{"formula": "tetragonal BaMg30NiO32", "sg": "P4/mmm", "xc": "r²SCAN+U", "density-of-states mass of conduction electrons [mₑ]": 14, "conduction band effective density of states N_c at 300 K [cm^-3]": 1.3e+21, "E(next same-spin CB) − E(lowest CB) [eV]": 0.28, "valence-band hole effective mass [mₑ]": 5.7, "density-of-states mass m_d* for holes [mₑ]": 8.0, "N_V (300 K) [cm^-3]": 5.6e+20}
{"formula": "CoSO4", "sg": "Cmcm", "xc": "r²SCAN+U", "u_rms(Co) along a at 298 K [Å]": 0.104, "√⟨u_b²⟩ of Co at 298 K [Å]": 0.078, "Co c-axis RMS displacement at 298 K [Å]": 0.073, "u_rms(S) along a at 298 K [Å]": 0.080, "√⟨u_b²⟩ of S at 298 K [Å]": 0.067, "S c-axis RMS displacement at 298 K [Å]": 0.075}
{"formula": "YRu2Cd3", "sg": "P6/mmm", "case": "at 20 GPa", "xc": "PBEsol+DMFT", "max. long-lived d moment (PM state) [μB]": 0.199, "max. d-shell μ_inst [μB]": 1.446, "m*/m_band": 1.195}
{"formula": "rhombohedral La3N2", "sg": "R-3m", "xc": "r²SCAN+rVV10", "exfoliation energy (E_exf) [meV/Å²]": 90.0, "exfoliation energy per atom [meV per atom]": 211, "E_exf (lower-energy stacking) [meV/Å²]": 90.9, "N(E_F) of the monolayer [per eV per atom]": 0.70, "monolayer WF [eV]": 3.64}
{"formula": "FrLi2As", "case": "(010)-cut slab, about 14 Å thick (on the ordered crystal's own axes), with Na for the outermost Li", "xc": "HSE06 hybrid DFT", "calculated bandgap [eV]": 0.63}
{"formula": "RbSrScF6", "sg": "Imma", "xc": "r2SCAN meta-GGA", "formation energy relative to the convex hull [meV per atom]": 69, "cohesive energy [eV per atom]": 5.27, "density ρ [g/cc]": 3.48}
{"formula": "monoclinic Y5SbSe5", "sg": "C2/m", "xc": "r²SCAN+rVV10", "ε″ (interband, 3 eV)": 3.6, "ε″ (interband, 5 eV)": 7.4}
{"formula": "monoclinic LaScNiS3", "sg": "P21/m", "case": "substitutional P impurity at the S site (4-fold site), 1 in 12", "xc": "PET-OMat-S (machine-learned potential)", "energy of substitution [eV]": 0.83}
{"formula": "AuAgCl6", "sg": "R-3", "xc": "HSE06 hybrid DFT", "lowest q = 0 optical phonon frequency ν_opt (minus sign if imaginary) [cm⁻¹]": 54.20}
{"formula": "monoclinic Co6NiPd", "sg": "Pm", "case": "Pm order with 67% unlike pairs", "xc": "DFT (PBEsol)", "electronic DOS in a window of about ±0.4 eV centered on the Fermi energy [states/eV per atom]": 0.986, "spin polarisation of the electronic states near the Fermi level [%]": -59.78, "largest local magnetic moment (spin contribution) [μB]": 1.748, "relative energy E_rel (reference: Pmm2 ordering) [meV per atom]": -2.367}
{"formula": "hexagonal LaAgZn3", "sg": "P63/mmc", "xc": "r2SCAN meta-GGA", "average QTAIM charge of La [e]": 1.36, "average QTAIM charge of Ag [e]": -0.47, "average QTAIM charge of Zn [e]": -0.30}
{"formula": "monoclinic Ag4Au2Bi3", "sg": "C2/m", "xc": "r2SCAN meta-GGA", "average QTAIM charge of Ag [e]": 0.00, "average QTAIM charge of Au [e]": -0.55, "average QTAIM charge of Bi [e]": 0.36}
{"formula": "NiCu7Al6", "sg": "R-3m", "xc": "r2SCAN meta-GGA", "magnetization M [μ_B/atom]": 0.00}
{"formula": "orthorhombic CrMnSb2O8", "sg": "Cmmm", "case": "+2.25% shear strain between [010] and [100]", "xc": "HSEsol", "magnetization M [μ_B/atom]": 0.58}
{"formula": "triclinic RbKSnSe3", "sg": "P-1", "case": "tin-119 Mössbauer spectra", "xc": "r²SCAN+rVV10", "δ(Sn) relative to CaSnO3 or SnO2 [mm/s]": 1.51, "Sn quadrupole splitting [mm/s]": 1.14, "V_zz at the Sn nucleus [×10²¹ V/m²]": 12.0, "EFG asymmetry parameter η at the Sn site": 0.98}
{"formula": "rhombohedral Te4O9", "sg": "R-3", "case": "substitutional N impurity at the O site, site 18f at 0.03 0.77 0.55", "xc": "r²SCAN+rVV10 with HSE06 band edges", "remark": "further charges may be stable", "emission FWHM at 300 K for electron capture in charge state 0 [eV]": 0.62}
{"formula": "hexagonal NbMnGe(0001) slab", "sg": "P-62m", "case": "top layer Mn3Ge2, then Nb3Ge", "xc": "r2SCAN meta-GGA", "WF [eV]": 4.19}
{"formula": "orthorhombic Sc2ZnS", "sg": "Cmcm", "xc": "DFT (PBEsol)", "formation energy [eV per atom]": -1.17}
{"formula": "LaH2 on 4H-SiC(000-1)", "xc": "r2SCAN meta-GGA", "areal energy density of the interface [J/m^2]": 1.85}
{"formula": "monoclinic PbMnI4", "sg": "C2/m", "xc": "r²SCAN+U+rVV10", "density-of-states mass m_d* for holes [mₑ]": 1.1, "N_V (300 K) [cm^-3]": 2.9e+19, "E(VB) − E(VB−1) in the spin channel of the valence-band maximum [eV]": 0.20}
{"formula": "trigonal Se", "xc": "r²SCANh", "calculated minimum direct band gap [eV]": 2.26, "experiment": "smallest direct gap 1.95 eV (at an unstated temperature)"}
{"formula": "trigonal ordered Hg0.25Zn0.75Se0.75Te0.25", "sg": "P3m1", "case": "neutral vacant Se site (site 3 of 3), 32-atom cell, from the pure elements", "xc": "DFT (PBEsol)", "defect formation energy [eV]": 3.79}
{"formula": "monoclinic Bi7Ta3O18", "sg": "C2/m", "xc": "r²SCAN shifted to the HSE06 gap with spin–orbit coupling", "long-wavelength index of refraction": 2.37, "optical permittivity ε_opt": 5.63, "refractive index at 589 nm": 2.48, "long-wavelength birefringence": 0.066, "birefringence value (Δn) at λ = 589 nm": 0.071, "Abbe number (ν_d)": 17}
{"formula": "orthorhombic Hf27P16", "sg": "Immm", "xc": "r2SCAN meta-GGA", "average QTAIM charge of Hf [e]": 1.12, "average QTAIM charge of P [e]": -1.90}
{"formula": "monoclinic NaAgMnTe3", "sg": "P21/m", "xc": "r²SCAN+rVV10", "number of 4d electrons per silver atom in filled states": 9.9, "Ag 4d-band center vs. E_F (occupied states) [eV]": -4.56, "number of 3d electrons per manganese atom in filled states": 5.5, "Mn 3d-band center vs. E_F (occupied states) [eV]": -3.42, "number of 5s electrons per tellurium atom in filled states": 1.9, "Te 5s-band center vs. E_F (occupied states) [eV]": -11.18}
{"formula": "Mg3Hf2Ni2", "sg": "Cmmm", "xc": "r2SCAN meta-GGA", "K_0 [GPa]": 71}
{"formula": "rhombohedral LaAgO2", "sg": "R-3m", "case": "positive charge carriers (holes)", "xc": "r²SCAN with spin–orbit coupling", "Seebeck coefficient at 300 K and a carrier concentration of 1e+18 cm⁻³ [μV/K]": 758, "Seebeck coefficient at 300 K and a carrier concentration of 1e+19 cm⁻³ [μV/K]": 560, "Seebeck coefficient at 300 K and a carrier concentration of 1e+20 cm⁻³ [μV/K]": 364, "Seebeck coefficient at 300 K and a carrier concentration of 1e+21 cm⁻³ [μV/K]": 184}
{"formula": "orthorhombic BaYCo4O7", "sg": "Cmc21", "xc": "r²SCAN+U", "E(VB) − E(VB−1) in the spin channel of the valence-band maximum [eV]": 0.00}
{"formula": "orthorhombic HfZr8Os3B12", "sg": "Pmm2", "xc": "r2SCAN meta-GGA", "formation energy [eV per atom]": -0.94}
{"formula": "La6BiO12", "sg": "R-3", "xc": "r2SCAN meta-GGA", "La-5d N(E_F) per eV per La atom": 0.035, "La-4f N(E_F) per eV per La atom": 0.082, "Bi-6s N(E_F) per eV per Bi atom": 0.001, "Bi-6p N(E_F) per eV per Bi atom": 0.003, "O-2p N(E_F) per eV per O atom": 0.72}
{"formula": "trigonal InGaSiSe2", "sg": "P3m1", "xc": "r²SCAN+rVV10", "shear modulus of elasticity [GPa]": 21, "E [GPa]": 51}
{"formula": "monoclinic CaSe2O5", "sg": "C2/c", "xc": "r²SCAN with spin–orbit coupling", "spin splitting of the valence band [meV]": 0.00, "spin-splitting parameter α of the valence band [eV Å]": 0.00, "conduction band spin-splitting energy [meV]": 0.00, "CB spin-splitting coefficient α [eV Å]": 0.00}